Calculated properties

Q: What does r²SCAN+rVV10 with dielectric-dependent hybrid r²SCAN band edges give for F-43m AlP(110) on F-43m GaP(110) (remark: this method missed its lab check)?
A: The E$_c$(AlP) - E$_c$(GaP) is -0.46 eV.

Q: What does r2SCAN give for Ca$_2$Rh$_3$PdSn$_4$ intermetallic [P$\bar{4}$m2, tetragonal]?
A: The density of states at the Fermi level with spin-orbit coupling is 0.67 per eV per atom.

Q: What does r²SCAN with HSE06 band edges give for Sr on Mg's site in Sr3Mg2Cu2As4 [P-3m1] (in the growth that favours it most)?
A: The formation energy at the VBM for charge state 0 is 1.39 eV.

Task: estimate the HSE06+SOC result for conduction electrons in GeSeTe$_3$Zr [Cmc2$_1$, orthorhombic].
Answer: S at carrier concentration 1e+18 cm⁻³ and T = 300 K -493 uV/K, S at carrier concentration 1e+19 cm⁻³ and T = 300 K -298 uV/K, S at carrier concentration 1e+20 cm⁻³ and T = 300 K -130 uV/K and S at carrier concentration 1e+21 cm⁻³ and T = 300 K -31 uV/K

Q: What does r2SCAN give for the (11-20) surface of Ba7Al(BO3)6 [R-3] (ending in half a plane of O over Ba)?
A: The work function is 4.36 eV.

Q: What does r²SCAN+rVV10 give for face-centered cubic Al(100) grown on orthorhombic CaTiO$_3$(010)?
A: The smallest cross-interface atomic separation is 1.82 Å and the interface dipole potential is 2.78 eV.

Task: estimate the SevenNet-l3i5 (machine-learned potential) result for Nb$_5$Cr intermetallic [Cmmm, orthorhombic].
Answer: volume per atom 17.5 Å³ per atom

Task: estimate the r²SCAN and r²SCAN+rVV10 result for As$_2$Se$_3$ (arsenic triselenide) [Pnma, orthorhombic].
Answer: highest polar longitudinal optical phonon frequency 281 cm^-1

Q: What does r²SCAN+rVV10 give for the Fe2P-type Pd$_2$Si(10$\bar{1}$1)–TiN(001) interface?
A: The interfacial work of separation is 1.70 J/m², the metal–substrate work of adhesion W$_a$ (not exceeding 2σ_metal) is 1.70 J/m², the Young's contact angle is 92 deg and the interlayer distance at the interface is 2.03 Å.

Task: estimate the r²SCAN with HSE06's shift result for glassy germanium-antimony-tellurium-selenium (10 at.% Ge, 55 at.% Sb, 26 at.% Te and 9 at.% Se) (remark: a learned potential made the glass; this method failed a lab check: Tauc gap, between like materials).
Answer: theoretical band gap energy by the Tauc method 0.423 eV

Q: What does r²SCAN with HSE06 band edges give for the H interstitial ($\mathrm{H_{i}}$) in Ba$_{10}$Bi$_7$O$_{30}$Sb$_3$ [P$\bar{1}$, triclinic] (in the growth that favours it most) (remark: further charges may be stable)?
A: The formation energy (E$_F$ = E$_g$/2) is 1.06 eV.

Q: What does HSE06 give for CSTa$_2$Te [P3m1, trigonal]?
A: The bandgap calculated with spin–orbit coupling (SOC) is 0.00 eV.

Task: estimate the r2SCAN result for potassium platinum hydride (K$_3$PtH$_5$) [P4/mbm, tetragonal].
Answer: effective mass of holes in the a–b plane 2.1 m0 and c-axis hole effective mass 2.3 m0

Task: estimate the r²SCAN+U with independent particles and r²SCAN+U's gap, where absorption reaches 1 per μm result for orthorhombic lanthanum cuprate (remark: by direct transitions alone, 0.20 eV above the indirect gap).
Answer: photon energy at α = 1 × 10⁴ cm⁻¹ 1.89 eV

Task: estimate the HSE06 result for O$_5$SiTiZn [Cc, monoclinic].
Answer: theoretical minimum direct energy gap 4.83 eV and bandgap calculated with spin–orbit coupling (SOC) 4.80 eV

Q: What does v2-sregTM give for scandium cobalt tin oxide (Sc$_2$CoSnO$_6$) [R3, rhombohedral]?
A: The largest local spin magnetic moment μ$_{spin}$ is 2.645 Bohr magnetons.

Task: estimate the r²SCAN+rVV10 result for C$_4$H$_{12}$F$_6$N$_{10}$Si [P$\bar{1}$, triclinic].
Answer: energy above the convex hull 79 meV atom⁻¹, E$_{coh}$ 4.45 eV/atom and ρ 1.99 g/cc

Q: What does r2SCAN give for BaCu3O4 [Cmmm]?
A: The maximum integrated spin magnetization within an atomic sphere is 0.57 Bohr magnetons.

Task: estimate the r2SCAN result for Cu$_5$O$_{10}$P$_2$ [P$\bar{1}$, triclinic].
Answer: elastic tensor component C$_{44}$ 61.5 GPa, elastic tensor component C$_{55}$ 46.6 GPa, elastic tensor component C$_{66}$ 52.7 GPa, elastic tensor component C$_{14}$ 2.9 GPa, elastic tensor component C$_{15}$ -22.3 GPa and elastic tensor component C$_{16}$ -17.1 GPa

Task: estimate the r²SCAN+rVV10 result for NpRbSSe [R3m, rhombohedral].
Answer: energy above the convex hull 21 meV atom⁻¹, E$_{coh}$ 4.72 eV/atom, ρ 5.92 g/cc and formation energy per atom including spin-orbit coupling -1.786 eV/atom

Q: What does GW (G0W0 from r²SCAN) give for pseudowollastonite-type strontium germanate?
A: The theoretical minimum direct energy gap is 6.49 eV, the quasiparticle residue at the top of the valence band is 0.78, the renormalisation factor Z at the conduction-band minimum is 0.85, the bandgap calculated with spin–orbit coupling (SOC) is 6.43 eV and the theoretical minimum direct band gap with spin-orbit coupling is 6.49 eV.
In experiments on it, the band gap is 5.2 eV (optical transmission). In experiments on SrGeO3 (cubic perovskite, Pm-3m), the smallest direct gap is 3.5 eV.

Task: estimate the HISS result for Ca$_3$Au$_9$Sn$_2$ intermetallic [C2/m, monoclinic].
Answer: DOS near E$_F$ (about ±0.4 eV) 0.308 states/eV per atom

Q: What does r2SCAN give for barium silver zinc fluoride (BaAg$_2$ZnF$_6$) [P2$_1$/c, monoclinic]?
A: The energy above the convex hull is 77 meV atom⁻¹, the E$_{coh}$ is 3.89 eV/atom and the ρ is 5.73 g/cc.

Task: estimate the r2SCAN result for Na3MgRu2O6 [P-1].
Answer: formation enthalpy -1.71 eV/atom

Task: estimate the r2SCAN result for NiAl [C2/m].
Answer: elastic tensor component C$_{44}$ 128 GPa, elastic tensor component C$_{55}$ 97.9 GPa, elastic tensor component C$_{66}$ 98.7 GPa, elastic tensor component C$_{15}$ 10.7 GPa, elastic tensor component C$_{25}$ 9.7 GPa and elastic tensor component C$_{35}$ -44.8 GPa

Task: estimate the HSE06 result for Ac2ReO5 [I4/m].
Answer: theoretical minimum direct energy gap 2.23 eV, bandgap calculated with spin–orbit coupling (SOC) 2.06 eV and theoretical minimum direct band gap with spin-orbit coupling 2.06 eV

Task: estimate the r²SCAN+rVV10 result for the (0001) surface of Sn4SbTe7 [P-3m1].
Answer: specific surface energy 0.18 J/m²

Task: estimate the r2SCAN result for VO2 [Fm-3m] (on the lattice of WO2).
Answer: Debye temperature (elastic) 638.9 K
Experimentally, unstrained VO2 (phase not stated) has a Debye temperature of 700 K (powder, calorimetric, from heat capacity at 150 K, insulating phase).

Task: estimate the r2SCAN result for Nb3RhIr2 [P4/mmm].
Answer: 4d orbital population per Nb atom (occupied states) 4.2, occupied Nb 4d band centre relative to E$_F$ -2.63 eV, 4d orbital population per Rh atom (occupied states) 8.2, occupied Rh 4d band centre relative to E$_F$ -2.91 eV, 5d orbital population per Ir atom (occupied states) 7.9 and occupied Ir 5d band centre relative to E$_F$ -3.26 eV

Task: estimate the PBEsol result for tetragonal Li2SrSiTe4 [I-42m] (+2.4% biaxial strain in the (001) plane).
Answer: lowest optical-branch frequency at the BZ center (negative for an imaginary mode) 47.26 cm^-1

Q: What does r²SCAN+rVV10 give for magnesium manganese selenide (MgMnSe$_2$) [Pna2$_1$, orthorhombic]?
A: The volume per atom is 25.4 Å³ per atom.

Task: estimate the PBEsol result for Al$_2$Cu$_2$S$_2$SeTe [P1, triclinic].
Answer: volume per atom 20.9 Å³ per atom